Simulation summary

Task: estimate the r²SCAN result for copper tungstate (CuWO4) (P-1).
Answer: shear modulus of elasticity 40.0 GPa, Young's modulus E 104 GPa, Poisson ratio 0.29, mass density 7.09 g/cm³, bulk modulus of elasticity 70.6 GPa and universal anisotropy index A^U 2.7
Experimentally, it has a density of 7.5 g/cm³ (298 K) and a bulk modulus of 139 GPa.

Task: estimate the r2SCAN+rVV10 result for Nb3S2 (I4/mmm).
Answer: shear modulus of elasticity 65 GPa and Young's modulus E 154 GPa

Q: What does r²SCAN give for La2SeSF2 (P4mm)?
A: The shear modulus of elasticity is 42.9 GPa, the Young's modulus E is 111 GPa, the Poisson ratio is 0.30, the mass density is 5.94 g/cm³, the bulk modulus of elasticity is 92.6 GPa and the universal anisotropy index A^U is 0.22.

Q: What does r²SCAN give for LaRhGa4Ge2 (P4/mmm)?
A: The shear modulus of elasticity is 30.7 GPa, the Young's modulus E is 83.1 GPa, the Poisson ratio is 0.35, the mass density is 7.28 g/cm³, the bulk modulus of elasticity is 93.9 GPa and the universal anisotropy index A^U is 0.39.

Q: What does r2SCAN+rVV10 give for Pb4SnTeS4 (R3m)?
A: The shear modulus of elasticity is 31 GPa and the Young's modulus E is 78 GPa.

Task: estimate the r²SCAN result for HfCr2 (Fd-3m).
Answer: shear modulus of elasticity 68 GPa and Young's modulus E 150 GPa

Task: estimate the r²SCAN result for ScFe8In4 (I4/mmm).
Answer: shear modulus of elasticity 54 GPa and Young's modulus E 140 GPa

Task: estimate the r2SCAN+rVV10 result for cadmium polonide (CdPo) (F-43m).
Answer: shear modulus of elasticity 10.9 GPa, Young's modulus E 29.8 GPa, Poisson ratio 0.37, mass density 7.08 g/cm³, bulk modulus of elasticity 37.4 GPa and universal anisotropy index A^U 1.1
In experiments on it, the density is 7.2 g/cm³ (sphalerite).

Q: What does r²SCAN give for ordered Hg0.5Cd0.5I2 (I-4)?
A: The shear modulus of elasticity is 4 GPa and the Young's modulus E is 11 GPa.

Q: What does r2SCAN+U give for AgCrF6 (P-1)?
A: The shear modulus of elasticity is 16.8 GPa, the Young's modulus E is 42.6 GPa, the Poisson ratio is 0.27, the mass density is 4.41 g/cm³, the bulk modulus of elasticity is 28.6 GPa and the universal anisotropy index A^U is 5.3.

Task: estimate the r²SCAN result for lutetium pyrosilicate (Lu2Si2O7) (C2/m).
Answer: shear modulus of elasticity 70.5 GPa, Young's modulus E 184 GPa, Poisson ratio 0.31, mass density 6.24 g/cm³, bulk modulus of elasticity 157 GPa and universal anisotropy index A^U 1.1
Measurements on it find a Young's modulus of 178 GPa and a density of 6.23 g/cm³ (thortveitite type, monoclinic).

Task: estimate the r²SCAN result for Na2HTeSO5F3 (P21/c).
Answer: shear modulus of elasticity 15.3 GPa, Young's modulus E 39.9 GPa, Poisson ratio 0.31, mass density 3.49 g/cm³, bulk modulus of elasticity 33.4 GPa and universal anisotropy index A^U 0.64

Task: estimate the r²SCAN result for Sc4PdAl3 (P4/mmm).
Answer: shear modulus of elasticity 44.2 GPa, Young's modulus E 114 GPa, Poisson ratio 0.29, mass density 4.04 g/cm³, bulk modulus of elasticity 89.8 GPa and universal anisotropy index A^U 2.7

Q: What does r²SCAN give for HfZnIn (P63/mmc)?
A: The shear modulus of elasticity is 66.6 GPa, the Young's modulus E is 166 GPa, the Poisson ratio is 0.25, the mass density is 10.5 g/cm³, the bulk modulus of elasticity is 111 GPa and the universal anisotropy index A^U is 0.15.

Q: What does r²SCAN give for BeGaVO4 (Pnma)?
A: The shear modulus of elasticity is 116 GPa and the Young's modulus E is 295 GPa.

Task: estimate the r²SCAN result for Mo5TeO16 (Pma2).
Answer: shear modulus of elasticity 51 GPa and Young's modulus E 125 GPa

Task: estimate the r²SCAN result for Ca3Zn4Ge4 (Immm).
Answer: shear modulus of elasticity 43.1 GPa, Young's modulus E 105 GPa, Poisson ratio 0.22, mass density 4.98 g/cm³, bulk modulus of elasticity 61.9 GPa and universal anisotropy index A^U 0.42

Q: What does r²SCAN give for Cu8AlGe (P21)?
A: The shear modulus of elasticity is 57 GPa and the Young's modulus E is 151 GPa.

Task: estimate the r²SCAN result for delta-WN (P-6m2).
Answer: shear modulus of elasticity 175 GPa, Young's modulus E 459 GPa, Poisson ratio 0.31, mass density 16.1 g/cm³, bulk modulus of elasticity 401 GPa and universal anisotropy index A^U 0.50
In experiments on it, the density is 15940 kg/m³ (hexagonal) and the bulk modulus is 342 GPa (powder, hydrostatic volume compression). In experiments on WN (phase not stated), the Young's modulus is 390 GPa (single crystal).

Task: estimate the r²SCAN result for ordered Mg0.5Hg0.5Se (Pmn2_1).
Answer: shear modulus of elasticity 15 GPa and Young's modulus E 42 GPa

Q: What does r²SCAN give for RhTi3Te6 (R-3)?
A: The shear modulus of elasticity is 38.9 GPa, the Young's modulus E is 95.4 GPa, the Poisson ratio is 0.23, the mass density is 6.87 g/cm³, the bulk modulus of elasticity is 57.8 GPa and the universal anisotropy index A^U is 0.25.

Task: estimate the r²SCAN result for Hf3Mo (R-3m).
Answer: shear modulus of elasticity 36 GPa and Young's modulus E 99 GPa

Q: What does r²SCAN give for PtSnO4 (P2/m)?
A: The shear modulus of elasticity is 87.5 GPa, the Young's modulus E is 231 GPa, the Poisson ratio is 0.32, the mass density is 9.10 g/cm³, the bulk modulus of elasticity is 202 GPa and the universal anisotropy index A^U is 5.0.

Task: estimate the r²SCAN result for Sc2CuGe (P2_1/m).
Answer: shear modulus of elasticity 54.0 GPa, Young's modulus E 136 GPa, Poisson ratio 0.26, mass density 5.10 g/cm³, bulk modulus of elasticity 93.2 GPa and universal anisotropy index A^U 0.77